First-principles data

At the DFT (r2SCAN) level, a dilute Ga dopant in WFe2P12 (Pbcn, orthorhombic) (remark: it replaces Fe) shows an enthalpy of solution at saturation of 1.24 eV and a relaxation volume ΔV_rel of 12.8 Å³ per solute atom.
At the r2SCAN with HSE06 band edges level, a substitutional N impurity at the O site in Ga2Si2O7 (P21/c, monoclinic) (Wyckoff position 4e (0.1, 0.21, 0.31), at the chemical potential limit most favorable to the defect) (remark: further charges may be stable) shows an E_form at the VBM (q = 0) of 2.52 eV and an E_form at the VBM (q = -1) of 5.42 eV.
According to phonons at Γ and the response to a field (r2SCAN), SnW2O8 (P2/c, monoclinic) has a static dielectric constant used in AMSET of 13.1 and an effective POP energy of 61 meV.
According to DFT (r2SCAN), Th2Si (I4/mcm) has a bulk elastic modulus of 82 GPa.
According to DFT (r2SCAN), LaBi2O4Te (P4/mmm, tetragonal) has an elastic modulus c11 of 122 GPa, an elastic modulus c12 of 79.6 GPa, an elastic modulus c13 of 28.3 GPa, an elastic modulus c33 of 70.2 GPa, an elastic modulus c44 of 17.8 GPa and an elastic modulus c66 of 61.5 GPa.
According to DFT (r2SCAN), Y5Tl3(10-10) (P63/mcm, hexagonal) (Y-terminated, with Y and Tl beneath) has an E_vac − EF of 3.10 eV.
According to DFT-LDA, Mn2PAs (Pmn21, orthorhombic) has a density of electronic states g(E) within roughly 0.4 eV on either side of the Fermi level of 0.597 states/eV per atom, a spin polarization near the Fermi level of -36.36 % and a largest single-site spin moment (m_max) of 1.735 μB.
At the PET-OMAD-S (machine-learned potential) level, CsRb2KH4 (P4/mmm, tetragonal) shows a bulk elastic modulus of 12 GPa.
At the DFT (PBEsol) level, TiNi2Ga (P4/mmm, tetragonal) shows a second-order elastic constant C13 of 141.3 GPa, a second-order elastic constant C33 of 239.0 GPa, a second-order elastic constant C44 of 69.06 GPa, a Drude ħω_p (rms average over x, y and z) of 3.936 eV, a basal-plane Drude plasma energy ħω_p of 4.128 eV and a bare c-axis plasma frequency ωp,c of 3.522 eV.
According to r2SCAN+U+rVV10, Na2MnCl5 (Cmcm, orthorhombic) has a magnetic moment per atom of 0.00 μB per atom.
According to DFT (r2SCAN), Pb5S4Te (Immm, orthorhombic) has a formation energy from the elements of -0.62 eV atom⁻¹.
According to r2SCAN with HSE06 band edges, largely disordered Al3Ti on an amorphous Al2O3 substrate, interfacial oxygen 7 nm⁻² (remark: a learned potential made the glass; doubtful) has a Schottky barrier height for holes of 4.868 eV.
At the DFT (r2SCAN) level, orthorhombic SrTcO3 shows a hole effective mass along the c axis of 2.7 m_0, a m*h,a of 2.7 m_0 and a hole effective mass along the b axis of 3.0 m_0.
At the DFT (r2SCAN) level, Ca2Pd2Ge (Fdd2, orthorhombic) shows a Drude plasma frequency of 1.8 eV, a root-mean-square Fermi velocity of 0.34 ×10⁶ m/s, an Allen–Dynes logarithmically averaged phonon energy of 11 meV, an α²F(ω)/ω-weighted RMS phonon energy of 14 meV, a product λ⟨ω²⟩ of electron-phonon coupling strength and mean-square phonon energy of 42 meV² and a phonon energy at which the cumulative electron-phonon coupling λ(ω) reaches half its total of 11 meV.
According to hybrid DFT (HSE06), Tl3TaS3Se (R3m, rhombohedral) has a lattice parameter along the a axis of 10.95 Å and a c-axis lattice parameter of 7.045 Å.
According to DFT (r2SCAN), hexagonal Ce2Ni7 has an average atomic basin volume of cerium from Bader analysis of 18.1 Å³ and an average atomic basin volume of nickel from Bader analysis of 12.7 Å³.
At the DFT (r2SCAN) level, LiN3 (lithium azide) (C2/m, monoclinic) shows a V/N of 10.7 Å3/atom.
At the r2SCAN+U shifted to the HSE06 gap level, K2FePt2O6 (C2/m, monoclinic) shows a theoretical E_onset − Eg of 0.16 eV, a direct absorption edge (α = 10 μm⁻¹) of 3.28 eV, an α_dir(589 nm) of 1.5 per μm and an ideal solar conversion efficiency of a 0.5 micron thick PV cell without phonon-assisted absorption of 20.8 %.
At the hybrid DFT (HSE06) level, a substitutional C impurity at the Al site neighboring a substitutional Ga impurity at the Al site in alpha-aluminum oxide (R-3c, rhombohedral) (remark: C_Al–Ga_Al(-1) has rearranged away from the named sites) shows a metastable trap level Et − Ev (0/-) of 4.77 eV, a metastable trap depth Ec − Et (0/-) of 3.34 eV, a metastable trap level Et − Ev (-/2-) of 6.39 eV and a metastable trap depth Ec − Et (-/2-) of 1.71 eV.
According to r2SCAN + SOC, Ca3Ni8Pd (R-3m, rhombohedral) has a total spin magnetisation (μ₀M_spin) of 0.21 T.
At the r2SCAN+rVV10 level, AgBr(110) [Fm-3m]/BaZnF4(010) [Cmc21] shows an ideal work of separation (W_sep) of 0.472 J m-2, a minimum distance across the interface d_min of 2.46 Å and an interfacial dipole of 1.20 eV.
According to hybrid DFT (HSE06), Fe2As2N3Br3 (P1, triclinic) (remark: doubtful) has a hole effective mass mh* harmonically averaged over directions of 0.777 m_0.
At the DFT (r2SCAN) level, FeVO4 (ferric vanadate) (F222, orthorhombic) shows a V/N of 10.9 Å3/atom. As measured, FeVO4 (Cmcm) has a volume of 11.86 Å³/atom (diffraction).
At the DFT (r2SCAN) level, Ca2FeIr3Si4 (P-4m2, tetragonal) shows an absolute value of the spin moment μS at the Fe site (SOC included) of 2.07 μB.